Calculated properties

compound & symmetry & case & lab value & theory & remark & result \\
\hline
BiScCr2O8 & F222 & - & - & r2SCAN+U & without spin-orbit coupling & computed E_gap 0.1 eV \\
YHfIr2Al & I-4m2, no. 119 & - & - & BEEF-vdW & - & computed E_gap 0.0 eV \\
axinite (Ca2FeAl2HSi4BO16) & - & - & - & HSE06 & - & computed E_gap 4.0 eV \\
ScO & P6_3/mmc, no. 194 & - & - & r2SCAN & - & Im ε_inter at ħω = 3 eV 11; Im ε_inter at ħω = 5 eV 1.5 \\
KBi4F13 & I-4 & interstitial F & - & r2SCAN with HSE06 band edges & - & zero-phonon line (ZPL) for electron capture at q = 0 4.45 eV; structural relaxation energy after a defect of charge 0 captures an electron 2.45 eV; mean energy of the phonons coupled to electron capture by a center of charge 0 34 meV; lower limit on the Huang–Rhys factor for electron capture by a center of charge 0 71.4; classical activation energy for non-radiative electron capture by a centre of charge 0 0.41 eV; emission peak energy for radiative electron capture in charge state 0 2.00 eV \\
diamond (C) & - & substitutional S atom neighboring a substitutional Mg atom & - & HSE06 & - & charge-state transition level (2+/+) referenced to the VBM 0.32 eV; charge-state transition level (2+/+) under the CBM 4.99 eV; charge-state transition level (+/0) referenced to the VBM 1.05 eV; charge-state transition level (+/0) under the CBM 4.26 eV; charge-state transition level (0/2-) referenced to the VBM 5.24 eV; charge-state transition level (0/2-) under the CBM 0.06 eV \\
olivine MgMnSiO4 & - & - & - & r2SCAN+U & - & dE_g/dP 3.1 meV/GPa; computed volumetric deformation potential of the energy gap -0.39 eV; computed volume deformation potential of the minimum direct band gap -0.24 eV; log-log slope of magnetic moment versus volume 0.06; incompressibility K 127 GPa \\
MgHgZnTe3 & Imm2, no. 44 & - & - & HSE06 & - & computed E_gap 1.5 eV \\
PtCoO2(0001)/HfSe2(0001) stack & - & - & - & r2SCAN+rVV10 & this method failed a lab check: work of separation & interface separation energy 2.03 J m⁻² \\
Sb2Se2Te & R3m, no. 160 & Ge substitutional on Se (6-fold site), 1 in 14 & - & PBEsol+D3 & doubtful: the k-points may have missed a band edge, or a crossing of bands & computed largest energy gap near the Fermi level 0.425 eV \\
Ca3SbP & Pmmn, no. 59 & - & - & r2SCAN + SOC & - & r2SCAN Eg w/ SOC 1.00 eV \\
TiMo3 & Immm & - & - & r2SCAN & - & Im ε_inter at ħω = 3 eV 21; Im ε_inter at ħω = 5 eV 17 \\
(30-31) ScMgIn surface & P-62m, no. 189 & - & - & r2SCAN & - & work function φ 3.9 eV \\
Ge12Si9As20Te19.5Se39.5 glass & - & - & - & r2SCAN+D3 & a learned potential made the glass & computed electronic band gap ignoring tail states 1.467 eV \\
MoW2N6 & C222, no. 21 & at 1.5 GPa & - & PBEsol & - & volume per atom 20 A^3/atom \\
Na6CdO4 & P4_2/nmc, no. 137 & - & - & r2SCAN & - & Na RMS displacement per axis at 0 K 0.063 Å; Cd RMS displacement per axis at 0 K 0.040 Å; O RMS displacement per axis at 0 K 0.061 Å \\
Ti2GaC(0001)/NbC(100) stack & - & - & - & r2SCAN+rVV10 & - & interface separation energy 3.96 J m⁻²; closest atomic contact across the interface 2.21 Å; contact potential difference Φ(Ti2GaC) − Φ(NbC) 1.09 eV \\
ErPdSn & P-62m, no. 189 & - & - & r2SCAN & - & Fermi-level DOS including spin-orbit effects 0.33 per eV per atom \\
amorphous Al60Hf40 oxynitride with 23% N & - & - & - & r2SCAN+rVV10 & a learned potential made the glass & dens. 6.234 g/cm³; E-modulus 159 GPa; mean cationic coordination number ⟨CN⟩ 5.04; avg. bond length 1.963 Å; formation energy relative to the pure elements -2.94 eV per atom \\
CuMnCrS4 & Imma & at 600 K & - & r2SCAN & - & cutoff frequency for 50% of the phonon heat transport in 100 nm grains 69 cm^-1; cutoff frequency for 90% of the phonon heat transport in 100 nm grains 165 cm^-1 \\
La3Ta2P2N4 & I4/mmm, no. 139 & - & - & r2SCAN & - & Fermi-level DOS including spin-orbit effects 0.16 per eV per atom; atomisation energy per atom including spin-orbit effects 6.32 eV per atom \\
La3Ni2O7 & Cmcm & - & bulk modulus = 143.6 GPa (bilayer Ruddlesden-Popper (2222), single crystal, high-pressure single-crystal XRD) & r2SCAN+U & - & log-log slope of magnetic moment versus volume 0.52; incompressibility K 154 GPa \\
RhTeCl & C2/m & electrons & - & HSE06 + SOC & - & thermopower at 600 K for a doping level of 1e+18 cm⁻³ -693 μV K⁻¹; thermopower at 600 K for a doping level of 1e+19 cm⁻³ -495 μV K⁻¹; thermopower at 600 K for a doping level of 1e+20 cm⁻³ -301 μV K⁻¹; thermopower at 600 K for a doping level of 1e+21 cm⁻³ -132 μV K⁻¹ \\
Rb2YGaCl6 & R-3, no. 148 & - & - & r2SCAN+rVV10 & - & formation energy -2.2 eV per atom \\
KCa4(AsO4)3 & C2/c, no. 15 & - & - & r2SCAN & - & crystallographic density Dx 3.53 g/cm³; formation energy ΔEcp relative to the most competing phases -1 meV per atom; cohesive energy of the solid 5.02 eV per atom \\
La7Ru2Ag2 & Cmmm, no. 65 & - & - & r2SCAN & - & first-neighbor distance r(Ag–Ag) 2.70 Å; La–Ru nearest-neighbor distance 2.79 Å \\
CoMoO3(SeO3)·H2O & P-1, no. 2 & - & - & r2SCAN+U & - & distance to the convex hull 0.0 meV per atom; crystallographic density Dx 4.26 g/cm³ \\
In7AlP8 & Fmm2, no. 42 & Te substitutional on P (site 4 of 4), 6.25% Te & - & HSE06 & - & computed largest energy gap near the Fermi level 1.453 eV; computed E_gap (HOMO-LUMO) 0.000 eV \\
Sr2ScGaSe5 & Cmc2_1, no. 36 & - & - & r2SCAN and r2SCAN+rVV10 & - & max. polar LO freq. 301 cm^-1 \\
RbK3H4 & I4/mmm, no. 139 & - & - & r2SCAN & - & formation energy -0.3 eV per atom \\
ScIrGa5 & P4/mmm, no. 123 & - & - & r2SCAN & - & resistivity × MFP, worst axis 20.9 ×10⁻¹⁶ Ω m² \\
CaAg2S2 & P-3m1, no. 164 & electrons & - & r2SCAN + SOC & - & thermopower at 600 K for a doping level of 1e+18 cm⁻³ -388 μV K⁻¹; thermopower at 600 K for a doping level of 1e+19 cm⁻³ -201 μV K⁻¹; thermopower at 600 K for a doping level of 1e+20 cm⁻³ -68 μV K⁻¹ \\